Simulation summary

* monoclinic HfO2 (space group P21/c): revPBE a-axis lattice constant 5.192 angstrom, b lattice parameter 5.233 angstrom, unit-cell parameter c 5.388 angstrom, β 99.69 ° [experimental value: a = 5.116, b = 5.172, c = 5.295 Å (on the paper's own axes)]
* orthorhombic Sc2HfS4 (space group Cmmm): r²SCAN elastic modulus c11 131 GPa, elastic modulus c12 31.8 GPa, elastic modulus c13 58.2 GPa, elastic modulus c22 189 GPa, elastic modulus c23 21.1 GPa, elastic modulus c33 175 GPa
* monoclinic Cs2KRh(CN)6 (space group P2_1/c): r²SCAN mean net atomic charge of Cs from Bader analysis 0.91 e, mean net atomic charge of K from Bader analysis 0.89 e, mean net atomic charge of Rh from Bader analysis 0.99 e, mean net atomic charge of C from Bader analysis 0.86 e, mean net atomic charge of N from Bader analysis -1.47 e
* BaMg3Si2 (space group C2/m): r²SCAN modulus of rigidity 34.7 GPa, Young's modulus E 83.5 GPa, Poisson's ratio 0.20, theoretical density 3.06 g cm⁻³, bulk modulus B 46.8 GPa, A^U 0.20
* VSi2O6 (space group Pbca): r2SCAN+U magnetization 0.11 T
* orthorhombic YbAuCd (space group Pnma): r²SCAN resistivity–mean free path product along the worst axis 19.9 ×10⁻¹⁶ Ω m²
* hexagonal Pt2Ge(10-11) on top of hexagonal InGaO3(10-12): r2SCAN+rVV10 minimum distance across the interface d_min 1.77 angstrom, interface dipole Δ -1.10 eV
* tetragonal SrAgIn2Ge (space group I4mm): r²SCAN lowest optical-branch frequency at the BZ center (negative for an imaginary mode) 63.92 1/cm
* Ga3VO7 (space group R3m), at 300 K: r²SCAN force from third-order IFCs as % of that from second-order IFCs at classical thermal displacements 14, % of heat-carrying phonon scattering from 4ph processes 31, percentage of κ_lat carried by phonon coherences 12
* orthorhombic NaGe2N3 (space group Cmc2_1): the study of doping limits (r2SCAN+rVV10, against HSE06's band edges) n-type Fermi-level limit below E_C -0.28 eV, VBM-referenced Fermi energy at the hole-doping limit 0.93 eV, max(n-type doping limit below CBM, p-type doping limit above VBM) 0.93 eV
* trigonal Zr8Ga4CN3 (space group P-3m1): r²SCAN resistivity–mean free path product along the worst axis 32.1 ×10⁻¹⁶ Ω m²
* HfZrO4 (space group Pc), Ta on Hf's site next to a vacancy of Hf, an ordered alloy: HSE06 (remark: Ta_Hf–v_Hf(-5) may not be converged; shallow levels aren't counted) lowest stable charge state -5 e
* BiSbS3 (space group Pnma): r2SCAN+rVV10 shifted to the HSE06 gap theoretical excess of the optical onset over the energy gap 0.20 eV, threshold energy for direct absorption of 10 per micrometer 2.43 eV, direct absorption coefficient at 589 nm 1.3 per μm, limiting efficiency of a 0.5-micrometre-thick solar cell based on the direct absorption spectrum 19.9 %
* triclinic Co3(SeO3)3·H2O (space group P-1): r2SCAN+U m*_h (5° off [11−1]) 9.5 m0, m*_h (15° off [1−11]) 35 m0
* rhombohedral Ba3Mg3AsP2H3 (space group R3): HISS theoretical E_g^dir 3.231 eV
* monoclinic TlGa2NpBr6 (space group P2_1/c): r2SCAN+U shortest Ga–Br distance 2.85 angstrom, shortest Np–Br distance 2.91 angstrom, shortest Tl–Br distance 3.26 angstrom
* KNa3Al4Ge4O16 (space group P21): r²SCAN energy separation between the two highest valence bands 0.00 eV
* monoclinic Hf5Zr7Fe2Ni2 (space group C2): PET-OMat-S (machine-learned potential) Voigt–Reuss–Hill shear modulus 41.98 GPa, E_VRH 111.5 GPa, maximum phonon frequency at Γ (simulation cell) 199.7 1/cm, alloy formation enthalpy from the I4/mmm parent compounds Hf6FeNi and Zr6FeNi 10.14 meV/atom, Poisson's ratio (Voigt–Reuss–Hill average) 0.328, longitudinal wave speed c_L in a polycrystal 4.154 km/s
* orthorhombic GaAl4PAs4 (space group Imm2): GGA-PBEsol lowest optical-branch frequency at the BZ center (negative for an imaginary mode) 73.37 1/cm, mean electronic dielectric constant ε_∞ 9.866, directionally averaged long-wavelength refractive index 3.141
* rhombohedral Ba2Ti7O16 (space group R-3), negative charge carriers (e⁻): r2SCAN with spin–orbit coupling (remark: The electrons are so heavy that they may hop rather than move in bands, which the calculation assumes) peak τ-scaled power factor σS²/τ at 300 K 17 ×10¹⁰ W/(m K² s), peak τ-scaled power factor σS²/τ at 600 K 23 ×10¹⁰ W/(m K² s)
* orthorhombic CsPbPSe4 (space group Pnma), (100) surface, Cs termination above Se, from the bulk band edges: r2SCAN+rVV10 E_vac − E_VBM 3.80 eV
* trigonal Pt3GeBi5 (space group P31m): r2SCAN+rVV10 bare Drude plasma energy 4.55 eV, smallest principal Drude plasma energy ħω_p 4.44 eV, first (lowest) plasmon energy 16.09 eV, plasmonic quality factor −ε_1/ε_2 at 633 nm 0.01, solar absorptance at zero transmittance 36 %, daylight transmittance of a 10 nm film 14 %
* tetragonal BaAgIn6 (space group P4/mmm): r²SCAN volume 27.8 A^3/atom
* rhombohedral Bi6O8S (space group R-3): r²SCAN magnitude of the S quadrupole coupling constant 2.57 MHz, S NQR frequency ν_NQR (highest line) 1.29 MHz